First-principles data

[r2SCAN] Ba₂IrTaO₆ (Fm-3m): highest polar LO phonon frequency = 712 cm^-1
[PBEsol] ordered HfSn₀.₅Ge₀.₅O₄ (I-4m2) (remark: doubtful): hole effective mass (harmonic mean over directions) = 1.637 m_0
[r2SCAN+rVV10] C₁₀H₁₂CoNO₇P (P-1): Co quadrupolar coupling magnitude = 99.4 MHz, highest Co NQR frequency = 20.5 MHz, zz component of the P electric-field-gradient tensor in its principal axis system = 1.08 ×10²¹ V/m², asymmetry parameter of the electric field gradient at P = 0.71
[r2SCAN] CsBiNb₂O₇ (Pmc2₁): elastic stiffness constant C11 = 80.4 GPa, elastic stiffness constant C12 = 39.7 GPa, elastic stiffness constant C13 = 38.2 GPa, elastic stiffness constant C22 = 145 GPa, elastic stiffness constant C23 = 33.5 GPa, elastic stiffness constant C33 = 133 GPa
[r2SCAN] SrMg7Ag5 (Imm2): Ag 4d orbital occupancy per atom = 9.9, centre of gravity of the occupied Ag 4d states with respect to the Fermi energy = -5.16 eV
[r2SCAN] CaPtAu (Imma): Pt 5d orbital occupancy per atom = 9.3, centre of gravity of the occupied Pt 5d states with respect to the Fermi energy = -3.03 eV, Au 5d orbital occupancy per atom = 9.7, centre of gravity of the occupied Au 5d states with respect to the Fermi energy = -5.01 eV
[r2SCAN+rVV10] Cs3CeSc2S6 (C2/m): distance between the nearest scandium and sulfur atoms = 2.64 Å, distance between the nearest cerium and sulfur atoms = 2.83 Å, distance between the nearest cesium and sulfur atoms = 3.35 Å
[r2SCAN] BeInAlTe2Se2 (C2): theoretical band-gap energy = 1.2 eV
[r2SCAN] Mg₃MnNi₂ (Fd-3m): magnetic moment at the Mg site = -0.05 μ_B, magnetic moment at the Mn site = 3.39 μ_B, magnetic moment at the Ni site = 0.40 μ_B
[HSE06] Ca₂UO₅ (dicalcium uranate) (P2₁/c): theoretical minimum direct band gap = 4.10 eV, theoretical E_g (with SOC) = 3.76 eV, theoretical smallest direct gap including spin–orbit coupling (SOC) = 3.76 eV
[OFR2] MnPd (P4/mmm), at a pressure of 6 GPa (remark: not the ground state): magnetic moment = 2.2 Bohr magnetons per atom
[rSCAN] SrPd₄In (F-43m): D(E) averaged from about 0.2 eV below to about 0.2 eV above E_F = 0.415 states/eV per atom
[r2SCAN+U] Cd₂OS (Pna2₁): volume = 20 Å3/atom
[r2SCAN] LaIr3Si2 (Imma): dip position in the reflection spectrum = 650 nm, reflectance at the local minimum of the reflection spectrum = 47 %
[r2SCAN] Ti₆AsN₄ (Cmcm): zz component of the As electric-field-gradient tensor in its principal axis system = -4.97 ×10²¹ V/m², asymmetry parameter of the electric field gradient at As = 0.68, As quadrupolar coupling magnitude = 37.4 MHz, highest As NQR frequency = 20.1 MHz
[r2SCAN] Nb4Mo2C3As3 (C2/c): plasma energy = 2.91 eV, Fermi velocity v_F (rms) = 3.04 ×10⁵ m/s, product of electrical resistivity ρ and carrier mean free path λ = 18.9 ×10⁻¹⁶ Ω m², lowest plasma frequency ω_p = 2.66 eV, maximum plasma frequency = 3.04 eV, ρ × λ (best axis) = 17.1 ×10⁻¹⁶ Ω m²
[r2SCAN] TiNiP (Pnma): heat of formation = -1.1 eV/atom
[r2SCAN+U] Ba₂Ni₃Fe₈Sb₂O₂₂ (C2/m): m_h* (∥ a) = 0.61 m_0, hole effective mass along the b axis = 5.4 m_0
[HSE06 + SOC] ZnH₂Se₂O₈ (P2₁/c), conduction-band electrons: thermopower at 300 K for a doping level of 1e+18 cm⁻³ = -410 uV/K, thermopower at 300 K for a doping level of 1e+19 cm⁻³ = -219 uV/K, thermopower at 300 K for a doping level of 1e+20 cm⁻³ = -71 uV/K
[r2SCAN] LaPt₃AuB (P6/mmm): shear modulus G = 54.7 GPa, elastic modulus = 148 GPa, Poisson ratio = 0.36, ρ = 15 g/cc, bulk modulus = 170 GPa, universal anisotropic index = 1.1
[r2SCAN] Fe2PtAu (Pmmm): ratio of absorption cross-section to particle volume for a small sphere suspended in water at wavelengths of 400 to 700 nm = 16 μm²/μm³, ratio of absorption cross-section to particle volume for a small sphere suspended in water at wavelengths of 700 to 1350 nm = 5.1 μm²/μm³
[r2SCAN] NiPt₃Si₄ (P2₁/m): direction-averaged coefficient of linear thermal expansion (CLTE) at 300 K = 9.5 ppm/K, average linear CTE (300–1000 K) = 10.2 ppm/K, fully quasi-harmonic thermal expansion coefficient at 300 K = 10.1 ppm/K, electronic contribution to the CTE = 0.1 ppm/K, average Gruneisen parameter at 300 K = 2.01, rate of pressure rise with temperature at constant volume at 300 K = 5.3 MPa/K
[PET-OMat-S (machine-learned potential)] In₃Al₄P₇ (R3m): wavenumber of the lowest-lying optical phonon at the Brillouin zone centre (negative if imaginary) = 36.96 cm^-1
[vdW-DF-cx] BaScAgTe₂Se (Cmcm) (remark: doubtful: it includes the strain energy of another functional's geometry): heat of formation = -1.3 eV/atom
[PBEsol] CaMgIn (P4/nmm), at a pressure of 2 GPa: wavenumber of the lowest-lying optical phonon at the Brillouin zone centre (negative if imaginary) = 73.68 cm^-1
[r2SCAN] LiSr2Co2N3 (C2/c): mean Bader atomic volume of lithium = 3.4 Å^3, mean Bader atomic volume of strontium = 18.1 Å^3, mean Bader atomic volume of cobalt = 15.3 Å^3, mean Bader atomic volume of nitrogen = 16.0 Å^3
[r2SCAN] CsIr(SO₄)₂ (C2/m): heat of formation = -1.4 eV/atom
[HSE06] beta-silicon nitride, Mg_Si–B_Si pair (remark: shallow levels aren't counted): lowest stable charge state q_min = -3 e
[r2SCAN] monoclinic yttria (C2/m), T/K = 600: phonon frequency below which 50% of the heat is carried = 66 cm^-1, phonon frequency below which 90% of the heat is carried = 257 cm^-1
[r2SCAN] GdRu3B2 (P6/mmm): volume = 13 Å3/atom [measured: volume = 13.17 Å³/atom (diffraction)]
[PBEsol] ordered MgGe₀.₅Si₀.₅Sb₂ (I-4): theoretical band-gap energy = 0.5 eV
[r2SCAN] Sc₆Ru₅Ag (Immm): heat of formation = -0.6 eV/atom